DFT results

Measurements on CaO4S (Cmcm) find a volume of 12.73 Å³/atom (diffraction). With r2SCAN meta-GGA, we obtain for monazite-type CaO4S a cell volume per atom of 11.9 A^3/atom.

With HSE06 hybrid DFT, we obtain for O8SnSr2Ti2 (C2/m) a cell volume per atom of 13.9 A^3/atom.

With HSE06 hybrid DFT, we obtain for Al2La2S (C2/m) a cell volume per atom of 25.4 A^3/atom.

With DFT-LDA, we obtain for CaMgSe3Sr (C2/c) a cell volume per atom of 24.4 A^3/atom.

Calculations on MgPt4Sn2Sr (R-3m) with r2SCAN meta-GGA yield a cell volume per atom of 20.2 A^3/atom.

With MACE-MPA-0 (machine-learned potential), we obtain for GePbTe4 (I422) (biaxial ε_∥ = +1%, (001) plane) a cell volume per atom of 31.5 A^3/atom.

Calculations on CaCu2Zn3 (P6/mmm) with r2SCAN meta-GGA yield a cell volume per atom of 16.1 A^3/atom.

With r2SCAN+U, we obtain for Cd2MgO6Pu (R3) a cell volume per atom of 12.7 A^3/atom.

With HSE06 hybrid DFT, we obtain for AsNb4O16Sb3 (P1) a cell volume per atom of 14.4 A^3/atom.

With r2SCAN+rVV10, we obtain for CuGaIBr3 (P1) a cell volume per atom of 30.0 A^3/atom.

Experiment gives Ag3Dy2RbTe5 (Cmcm) a volume of 30.39 Å³/atom (293 K, diffraction). With r2SCAN meta-GGA, we obtain for Ag3Dy2RbTe5 (Cmcm) a cell volume per atom of 30.9 A^3/atom.

With AM05, we obtain for AgGeInSe4 (I-4) (uniaxial strain ε = +0.5% along [001]) a cell volume per atom of 26.2 A^3/atom.

Calculations on NPt48Re12Rh6 (C2/m) (treated as non-magnetic) with r2SCAN meta-GGA yield a cell volume per atom of 14.9 A^3/atom.

Calculations on a random alloy of CoAl0.733Zr0.267 (Pm-3m) with r2SCAN meta-GGA yield a cell volume per atom of 12.8 A^3/atom.

With r2SCAN meta-GGA, we obtain for GdO7SbY2 (Cmcm) a cell volume per atom of 13.3 A^3/atom.

Calculations on V2WO8 (Cmm2) (-1% biaxial strain in the (001) plane) with DFT (PBEsol) yield a cell volume per atom of 12.6 A^3/atom.

With r2SCAN+rVV10, we obtain for CaIO4Re (C2/m) a cell volume per atom of 24.4 A^3/atom.

Calculations on O7TcY3 (C2221) with r2SCAN meta-GGA yield a cell volume per atom of 13.1 A^3/atom.

Calculations on CdCu2GeS3Te (Cm) with HSE06 hybrid DFT yield a cell volume per atom of 22.1 A^3/atom.

Measurements on MgLa (Pm-3m) find a volume of 31.05 Å³/atom (diffraction). With HISS, we obtain for B2 MgLa (Pm-3m) a cell volume per atom of 32.0 A^3/atom.

Calculations on SrCa2Rh3O8 (R3m) with r2SCAN meta-GGA yield a cell volume per atom of 13.4 A^3/atom.

With PET-OMat-S (machine-learned potential), we obtain for AuFeGa2Rh4 (P4/mmm) (remark: doubtful: it relaxed to a cell whose proportions differ from the given one's by over 8%) a cell volume per atom of 14.4 A^3/atom.

Calculations on Cs2Te3Zr (Cmcm) with r2SCAN+rVV10 yield a cell volume per atom of 44.1 A^3/atom.

In the lab, AgAlS2 (P3m1) shows a volume of 18.14 Å³/atom (diffraction). With DFT-LDA, we obtain for AgAlS2 (C2/c) a cell volume per atom of 19.1 A^3/atom.